AgHg6AlTe8(001) surface (P-42m, #111) / r2SCAN+rVV10 / surface energy 0.24 J m-2
BAl3Sb4 (R3m, #160), at 1 GPa / SCAN / DOS within ~0.2 eV of EF 0.031 states/eV per atom
Sc5MnCu4(110) surface (P4/mmm, #123), 9.0 Å thick film / HISS (remark: doubtful: it includes the strain energy of another functional's geometry) / surface energy 1.34 J m-2
YGa (Cmcm, #63) / r2SCAN / ΔHf -0.76 eV/atom [measured: formation enthalpy = -140 kJ/mol (powder, high-temperature direct synthesis calorimetry)]
rock salt NbC (Fm-3m, #225) / SCAN / bulk modulus B 315 GPa [measured: bulk modulus = 296 GPa]
La3YFe4O12 (Pm, #6) / r2SCAN+U / E(VB) − E(VB−1) in the spin channel of the valence-band maximum 0.02 eV
Cs3UBr2Cl6 (C2/m, #12) / r2SCAN+U / Nv at 300 K 2.3e+21 cm^-3 / E(VB) − E(VB−1) in the spin channel of the valence-band maximum 0.00 eV / absolute VBM↑–VBM↓ separation 0.00 eV
Zr2At5Cl (Amm2, #38) / r2SCAN+rVV10 / ΔHf -1.04 eV/atom
KTl2CeOF5 (I4mm, #107) / r2SCAN / effective hole mass parallel to the ab plane 43 m_e / hole eff. mass (c direction) 2.3 m_e
LaNi2Zn10 (Fmmm, #69) / r2SCAN / hyperbolic bandwidth 0.00 eV / absorptive part ε2 of the interband dielectric function averaged from 800 to 2500 nm 51
LiY4BiS8 (R3m, #160) / r2SCAN+rVV10 / electron band mass 0.70 m_e
GeSi13 (Cm, #8), at 1 GPa / GFN1-xTB (tight binding) (remark: doubtful) / electron band mass 0.40 m_e
Cu2Ag5Au4 (P2/m, #10) / r2SCAN / ωp 6.56 eV / root-mean-square Fermi velocity 10.2 ×10⁵ m/s / electrical resistivity times electron MFP 12.3 ×10⁻¹⁶ Ω m² / minimum unscreened plasma frequency 5.94 eV / ħω_p (max) 7.45 eV / ρ0λ along the best axis 8.96 ×10⁻¹⁶ Ω m²
Mg2ScPd2(10-10) surface (P-3m1, #164), 11.7 Å thick film / TM / DOS within ~0.2 eV of EF 0.489 states/eV per atom
R-3m RbPrSe2(10-14) on P63/mmc MoTe2(0001) / r2SCAN+rVV10 / W_sep 0.33 J m-2 / shortest film–substrate distance 3.72 angstrom / interface dipole -0.24 eV
CoSi2(110)/Si(110) interface with C substituted for Si, 0.8 x 10^14 cm^-2 / r2SCAN (remark: another sort of site lies lower; the contact is strongly strained; an idealized interface; this method failed its lab check) / segregation energy from bulk Si -0.21 eV / impurity segregation energy (interface minus bulk CoSi2) -2.00 eV
Sc3RhO (Cmcm, #63) / r2SCAN / avg. Bader charge (Sc) 1.41 e / avg. Bader charge (Rh) -2.57 e / avg. Bader charge (O) -1.54 e
Hf2TiIn (P4/mmm) / r2SCAN (remark: metallic, and in good metals electrons carry most of the heat) / bulk modulus divided by modulus of rigidity 1.96 / longitudinal wave velocity 4.00 km/s / transverse acoustic velocity 2.20 km/s / Debye sound velocity vD 2.45 km/s / TD 267 K / minimal lattice thermal conductivity (k_min) 0.62 W/mK
Pnma GaO2H(100) on P213 FeSi(100) / r2SCAN+rVV10 / W_sep 1.01 J m-2 / shortest film–substrate distance 1.95 angstrom / interface dipole -0.34 eV
Sr2Ag2ZrS5 (C2/m, #12) / r2SCAN / modulus of rigidity 30.6 GPa / Young's modulus (Y) 79.7 GPa / Poisson's coefficient ν 0.30 / density 4.73 g cm⁻³ / bulk modulus (K) 66.8 GPa / universal anisotropy index A^U 0.38
ordered Hg2Se0.5S0.5Po (I-4, #82) / r2SCAN / density 8.405 g cm⁻³ / mean distance to the closest neighbouring atom 2.688 angstrom / length of lattice vector a 6.426 angstrom / lattice parameter c 12.74 angstrom / average nearest-neighbor distance at the 4-coordinate Hg site 2.782 angstrom
PbCdTe2(102) surface (I-42d, #122) / r2SCAN / surface energy 0.14 J m-2
Nb4V3Mo2 (P-3m1, #164) / r2SCAN / density 8.309 g cm⁻³ / mean distance to the closest neighbouring atom 2.643 angstrom / length of lattice vector a 4.509 angstrom / lattice parameter c 8.132 angstrom / average distance from the V site to its first coordination shell 2.873 angstrom
CuZr2MoN4 (P1) / r2SCAN / atomic volume 12.3 Å3/atom
RbSb2 (C2/m, #12), H in an interstitial position / r2SCAN+rVV10 with HSE06 band edges / no-phonon line energy for electron trapping by the defect in charge state 0 0.59 eV / structural relaxation energy after a defect of charge 0 captures an electron 0.49 eV
Pb2OSe (Pnma, #62) / r2SCAN / principal component of the electric field gradient at the oxygen site 3.67 ×10²¹ V/m² / ηQ(O) 0.45 / magnitude of CQ(O) 2.27 MHz / position of the highest-frequency peak in the oxygen NQR spectrum 0.657 MHz / principal component of the electric field gradient at the selenium site -6.20 ×10²¹ V/m² / ηQ(Se) 0.70
ScHfPt4In2 (P-6m2, #187), Ti at the Hf position, 1/4 substitution / r2SCAN / ΔE_sub 0.94 eV
KZrO3 (C2/m, #12) / r2SCAN / average ε∞ 3.641 / direction-averaged n(0) 1.908
Ti2NbC2Si (P63mc, #186) / PBEsol / ΔHf -0.84 eV/atom
HfTi2Ni4Sb4 (I-42m, #121), conduction electrons / HSE06 + SOC / S (300 K, doping 1e+18 cm⁻³) -545 μV/K / S (300 K, doping 1e+19 cm⁻³) -349 μV/K / S (300 K, doping 1e+20 cm⁻³) -172 μV/K / S (300 K, doping 1e+21 cm⁻³) -54 μV/K
β-CaB4O7 / r2SCAN (remark: signs depend on the cell's orientation) / Pockels coefficient r13 -1.22 pm/V / Pockels coefficient r23 -0.93 pm/V / Pockels coefficient r51 -0.79 pm/V / Pockels coefficient r42 -0.55 pm/V / Pockels coefficient r33 -0.50 pm/V
CaBi2SnO6 (R3, #146), uniaxial strain ∥ [11-20]: +1% / PBEsol / total (electronic + ionic) dielectric constant 36.9